DFT results

TlP₅ (thallium pentaphosphide) [Pmc2₁] | HSE06 | calculated least direct gap: 1.89 eV | calculated band gap with spin-orbit coupling: 1.68 eV | calculated least direct gap with spin-orbit coupling: 1.84 eV
CaV2O6 [I4/mmm] | HSE06 | calculated least direct gap: 2.88 eV
La₃IO₈ [Cmcm] | HSE06 | calculated least direct gap: 4.25 eV | calculated band gap with spin-orbit coupling: 4.26 eV | calculated least direct gap with spin-orbit coupling: 4.26 eV
K2CdSnTeSeS2 [Cm] | r2SCANh | calculated least direct gap: 2.88 eV | calculated band gap with spin-orbit coupling: 2.81 eV | density: 4.12 g/cm³ | energy above competing phases: 27 meV/atom
sodalite-type Cd₄Al₆O₁₂S | GW (G0W0 from r2SCAN) | calculated least direct gap: 5.45 eV | quasiparticle weight at valence top: 0.78 | quasiparticle weight at conduction bottom: 0.84 | calculated band gap with spin-orbit coupling: 5.41 eV | calculated least direct gap with spin-orbit coupling: 5.45 eV
BaRuTeO₆ [P312] | GW (G0W0 from r2SCAN) | calculated least direct gap: 1.80 eV | quasiparticle weight at valence top: 0.71 | quasiparticle weight at conduction bottom: 0.71
NaLiIn2Te4 [I-4] | HSE06 | calculated least direct gap: 2.22 eV | calculated band gap with spin-orbit coupling: 1.96 eV | calculated least direct gap with spin-orbit coupling: 1.96 eV
Cr₂Se₃ (chromium sesquiselenide) [R-3c] | HSE06 | calculated least direct gap: 0.73 eV
LaVO₂(IO₃)₄·H₂O [P2₁] | HSE06 | calculated least direct gap: 4.40 eV | calculated band gap with spin-orbit coupling: 4.39 eV | calculated least direct gap with spin-orbit coupling: 4.39 eV
Na₂SnH₂F₈ [C2/m] | r2SCAN | calculated least direct gap: 6.37 eV | calculated band gap with spin-orbit coupling: 6.32 eV
YH₂Br [R-3m] | HSE06 | calculated least direct gap: 2.70 eV | calculated band gap with spin-orbit coupling: 2.40 eV
C₃H₇N₃O₄S [P2₁/c] | HSE06 | calculated least direct gap: 6.31 eV | calculated band gap with spin-orbit coupling: 6.31 eV
C3H5N3S [P21/c] | r2SCAN+rVV10 | calculated least direct gap: 3.57 eV
WB₂S₄ [P6₃/mmc] | HSE06 | calculated least direct gap: 2.65 eV | calculated band gap with spin-orbit coupling: 2.01 eV
Cs₂OsCl₂F₄ [Fmmm] | HSE06 | calculated least direct gap: 2.03 eV
NiAu2(NH3)2(CN)4 [C2/c] | HSE06 | calculated least direct gap: 2.20 eV | calculated band gap with spin-orbit coupling: 2.06 eV
C8H20ClLiO8 [C2/c] | HSE06 | calculated least direct gap: 7.62 eV | calculated band gap with spin-orbit coupling: 7.58 eV
BaSrSi [F-43m] | HSE06 | calculated least direct gap: 0.58 eV | calculated band gap with spin-orbit coupling: 0.54 eV
C₁₀H₁₀CoN₄O₄ [P2₁/c] | HSE06 | calculated least direct gap: 4.58 eV
AgNb₃O₈ [P2₁/c] | HSE06 | calculated least direct gap: 3.31 eV | calculated band gap with spin-orbit coupling: 3.20 eV
Ba₇Nb₄MoO₂₀ [P3m1] | r2SCAN | calculated least direct gap: 3.00 eV
EuGdV2O8 [I-4m2] | HSE06 | calculated least direct gap: 3.46 eV
Cd2Zn3InGa4As5S5 [Pmm2] | r2SCAN | calculated least direct gap: 0.68 eV
CeBr₂Cl₂ [P2/c] | r2SCAN+rVV10 | calculated least direct gap: 1.20 eV
Sr2GaVO6 [Fm-3m] | HSE06 | calculated least direct gap: 2.90 eV | calculated band gap with spin-orbit coupling: 2.81 eV
MgMoO4 [P-1] | HSE06 | calculated least direct gap: 5.89 eV [observed: MgMoO4 (C2/m): band gap 4.97 eV (single crystal, optical absorption edge)]
K2SiP2 [Ibam] | HSE06 | calculated least direct gap: 2.55 eV | calculated band gap with spin-orbit coupling: 1.98 eV
Sr₂Ni(SeO₃)₃ [P-1] | HSE06 | calculated least direct gap: 4.70 eV
B₂AsP [I-42d] | HSE06 | calculated least direct gap: 2.05 eV
bismuthinite (Bi2S3) [Pnma] | GW (G0W0 from r2SCAN) | calculated least direct gap: 2.01 eV | quasiparticle weight at valence top: 0.75 | quasiparticle weight at conduction bottom: 0.79 | calculated band gap with spin-orbit coupling: 1.49 eV | calculated least direct gap with spin-orbit coupling: 1.52 eV [observed: band gap 1.3 eV (direct); Bi2S3 (Pnma): smallest direct gap 1.7 eV (electrodeposited film)]
KTlAgCl₃ [P2₁/m] | HSE06 | calculated least direct gap: 3.52 eV | calculated band gap with spin-orbit coupling: 3.44 eV | calculated least direct gap with spin-orbit coupling: 3.46 eV
Ba₃NBr₃ [C2/m] | r2SCAN+rVV10 | calculated least direct gap: 1.98 eV